{"formula": "Ca3AsN", "sg": "Pnma, #62", "xc": "DFT-r2SCAN", "lattice thermal conductivity along the most conductive direction at 300 K (BTE, r2SCAN) [W/m·K]": 2.46, "phonon mean free path at 50% cumulative lattice thermal conductivity at 300 K (BTE, r2SCAN) [nm]": 2.7, "lattice contribution to the thermal conductivity at 300 K (directional average, single isotope per element, r2SCAN + BTE) [W/m·K]": 2.39, "4-phonon to total scattering rate ratio for heat-carrying modes (phonon BTE, r2SCAN, 300 K) [%]": 14}
{"formula": "Bi2KRb4", "sg": "R-3m, #166", "xc": "r²SCAN+rVV10", "theoretical density [g cm⁻³]": 4.00, "E_compound − E_competing phases [meV atom⁻¹]": 1, "E_coh [eV per atom]": 1.82}
{"formula": "Bi2BaLi2", "sg": "I4/mmm, #139", "xc": "r²SCAN+rVV10", "theoretical density [g cm⁻³]": 6.79, "E_compound − E_competing phases [meV atom⁻¹]": -21, "E_coh [eV per atom]": 2.95, "Fermi-level density of states [per eV per atom]": 0.36}
{"formula": "Ta2NbC3", "sg": "P-3m1, #164", "xc": "PET-OMat-S (machine-learned potential)", "C44 [GPa]": 210.8, "isotropic Poisson ratio (VRH)": 0.260, "aggregate compressional wave velocity V_P [km/s]": 6.679, "transverse sound velocity v_t of the polycrystalline aggregate [km/s]": 3.804, "θ_D^el [K]": 561.0}
{"formula": "NbSiSe4I4", "sg": "P-1, #2", "xc": "r²SCAN+rVV10", "cell volume per atom [Å3/atom]": 34.6}
{"formula": "KTP-type RbGeO5P", "xc": "DFT-r2SCAN", "theoretical density [g cm⁻³]": 4.32, "E_compound − E_competing phases [meV atom⁻¹]": -4, "E_coh [eV per atom]": 4.99}
{"formula": "SnSiO4", "sg": "I41/a, #88", "xc": "r²SCAN, averaged at 300 K", "average hole effective mass [m₀]": 3.43}
{"formula": "alpha-tin", "case": "(001) biaxial strain, ε = +3%", "xc": "DFT-PBEsol", "remark": "without LO-TO splitting", "top zone-centre optical mode [cm-1]": 176, "experiment": "Sn (alpha-Sn, diamond structure, Fd-3m): highest zone-centre phonon = 197 cm⁻¹ (film, Raman spectroscopy)"}
{"formula": "InLuS2", "sg": "R-3m, #166", "xc": "r²SCAN+rVV10", "ΔH_f [eV per atom]": -1.58}
{"formula": "Al3NP2", "sg": "P3m1, #156", "xc": "TPSS", "harmonic mean of the directional hole effective masses [m₀]": 0.376}
{"formula": "VLaNaO4", "sg": "P4/nmm, #129", "xc": "r²SCAN+rVV10", "net magnetization [μB/atom]": 0.00}
{"formula": "BiNa3O4", "sg": "P2/c, #13", "xc": "DFT-PBE", "net magnetization [μB/atom]": 0.00}
{"formula": "AlRhRuNb", "sg": "P4mm, #99", "xc": "DFT-PBE", "near-Fermi-level density of states (DOS, window half-width ≈ 0.2 eV) [states/eV per atom]": 0.665, "mean Fermi velocity ⟨v_F⟩ [10⁵ m/s]": 4.008}
{"formula": "Co3LiS8", "sg": "R-3, #148", "xc": "DFT-r2SCAN", "cell volume per atom [Å3/atom]": 14.6}
{"formula": "Ti2Sr2O5", "sg": "P4/mmm, #123", "xc": "DFT-r2SCAN", "photon-energy span of the optically clear window above the lowest-lying plasmon mode [eV]": 1.74, "energy width of the hyperbolic regime [eV]": 1.06, "CIELAB chroma C*_ab": 25, "L*": 50, "colour coordinate a*": 15, "yellowness (b*)": 21}
{"formula": "A15 V3Au", "sg": "Pm-3n", "xc": "DFT-PBE", "near-Fermi-level density of states (DOS, window half-width ≈ 0.2 eV) [states/eV per atom]": 1.761}
{"formula": "Zr2SI2", "sg": "R-3m", "xc": "r²SCAN+rVV10", "ΔH_f [eV per atom]": -1.32}
{"formula": "wurtzite ZnS", "sg": "P63mc", "case": "started as wurtzite", "xc": "WC", "remark": "doubtful: it includes the strain energy of another functional's geometry", "energy difference ΔE with respect to the zincblende phase [meV atom⁻¹]": 2.64}
{"formula": "Al2IrTh6", "sg": "I4/m, #87", "xc": "DFT-PBE", "theoretical density [g cm⁻³]": 11.11, "E_compound − E_competing phases [meV atom⁻¹]": 35, "E_coh [eV per atom]": 6.13, "Fermi-level density of states [per eV per atom]": 1.14}
{"formula": "Cr2Cs7F11", "sg": "I4/mmm, #139", "xc": "r²SCAN+U", "ΔH_f [eV per atom]": -2.85}
{"formula": "NiMn3H6", "sg": "R-3m, #166", "xc": "DFT-r2SCAN", "largest local moment [μB]": 2.96, "magnetization [T]": 1.72, "absolute DOS spin polarization at E_F [%]": 44, "energy by which FM order is favored over the best competing order [meV per magnetic atom]": 27}
{"formula": "Zn2SeTe", "sg": "P2/m, #10", "case": "fixed Mn2SeTe cell", "xc": "vdW-DF-cx", "remark": "doubtful", "near-Fermi-level density of states (DOS, window half-width ≈ 0.4 eV) [states/eV per atom]": 0.343}
{"formula": "KSbS2", "sg": "C2/c", "case": "start: r²SCAN", "xc": "G0W0@r²SCAN", "smallest direct quasiparticle gap from G0W0 on top of r2SCAN [eV]": 2.79, "difference between the direct and fundamental band gaps (G0W0 from r2SCAN) [eV]": 0.05, "experiment": "band gap = 1.67 eV (polycrystal, 300 K, database entry flagged as not calculated)"}
{"formula": "PbSCNCl", "sg": "P-1, #2", "xc": "DFT-r2SCAN", "net magnetization [μB/atom]": 0.00}